DFT results

r²SCAN run on Ti2Pd3Cu4 (C2/m) finished: nearest neighbours (Ti–Pd) = 2.55 Å, nearest neighbours (Cu–Cu) = 2.58 Å
r²SCAN run on VMoSb4 (Cm) finished: log moment slope with log volume = 3.46, hydrostatic bulk modulus = 91.7 GPa
r²SCAN + spin-orbit coupling run on MgHgS2 (P-4m2), free carriers (electrons) finished: Seebeck coefficient at 900 K (doping 1e+18 per cm³) = -430 μV/K, Seebeck coefficient at 900 K (doping 1e+19 per cm³) = -238 μV/K, Seebeck coefficient at 900 K (doping 1e+20 per cm³) = -89 μV/K
GGA-PBEsol run on Bi3AsSe2 (C2/c) finished: density = 8.85 g/cm³, energy above competing phases = 68 meV/atom, states at Fermi level = 0.49 per eV per atom
HSE run on Cu2O(SO4) (Fddd) finished: largest atomic moment = 0.75 μB, magnetisation = 0.00 T, lead of parallel spins over the best other order = -6 meV per magnetic atom [measured: Cu2O(SO4) (monoclinic dolerophanite, C2/m): ordered moment = 0.86 μB (for Cu, 1.5 K, neutron powder diffraction); CuS0.5O2.5 (alloy, C2/m): saturation moment per atom = 0.0575 μB (along b, 1.5 K, neutron diffraction)]
r²SCAN with HSE06 band edges run on boron subarsenide (B6As), O_As center, in the growth that favours it most finished: formation energy with Fermi level in mid gap = 3.89 eV
HSE run on Ag2SnS2Se (Cmc2_1), (100) face, 12.2 Å film finished: mean distance to the nearest neighbour = 2.432 Å, distance between the film's outermost nuclei = 10.47 Å, shortest distance between two atoms = 2.366 Å
r²SCAN run on ScHf5N3 (C2/m) finished: calculated band gap with spin-orbit coupling = 0.00 eV
EV93 run on InSiP (R3m) finished: hole mass (harmonic mean over directions) = 0.268 m_e
GGA-PBEsol run on Ti4RhCu (Cmmm) (remark: without LO-TO splitting) finished: highest zone-center phonon frequency = 318 cm⁻¹
r²SCAN run on Sr2Pt3ZnAl4 (P-4m2) finished: reflectance (450 nm) = 64 %, reflectance (550 nm) = 68 %, reflectance (633 nm) = 68 %, reflectance (650 nm) = 68 %
HSE run on Y4IrAg3 (P4/mmm) finished: calculated band gap = 0.00 eV